Computed values

Task: estimate the rev-vdW-DF2 result for fcc Ir (Fm-3m) (at 5 GPa).
Answer: atomic volume 14.2 Å³ per atom
Experimentally, Ir (Fm-3m) at ambient pressure has a volume of 14.15 Å³/atom (diffraction).

Task: estimate the PBEsol with the coupling to phonons result for Zr2Nb5 (I4/mmm).
Answer: γ 57.66 mJ/(mol K²)

Task: estimate the r²SCAN result for tetragonal Sr$_{3}$La$_{2}$Mn$_{2}$O$_{9}$ (I4mm, no. 107).
Answer: E$_{f}$ -2.97 eV/atom

Task: estimate the r²SCAN result for rhombohedral RbKAu$_{2}$ (R$\bar{3}$m, no. 166).
Answer: E$_{f}$ -0.26 eV/atom

Task: estimate the PBE result for 4H-Ag (starting from the P63/mmc structure).
Answer: mean density of states in a window of roughly ±0.2 eV centred on E$_{F}$ 0.275 states/eV per atom and structural energy difference ΔE relative to the fcc phase 3.41 meV atom⁻¹

Q: What does r²SCAN+rVV10 give for Cs2Ge2S5 (C2/c)?
A: The E$_{f}$ is -0.95 eV/atom.

Q: What does PBEsol give for hexagonal TaP (P$\bar{6}$m2, no. 187) (remark: doubtful)?
A: The electron-phonon resistivity at 300 K is 18.2 micro-ohm cm.
When TaP (I41md) is measured, the resistivity is 77.98 μΩ cm (single crystal, in the basal plane, 300 K, dc transport in a PPMS).

Task: estimate the AFQMC on cohesion (against r²SCAN+rVV10) result for tetragonal Ba$_{2}$AsO (I4/m, no. 87).
Answer: AFQMC correction to E$_{coh}$ -0.30 eV/atom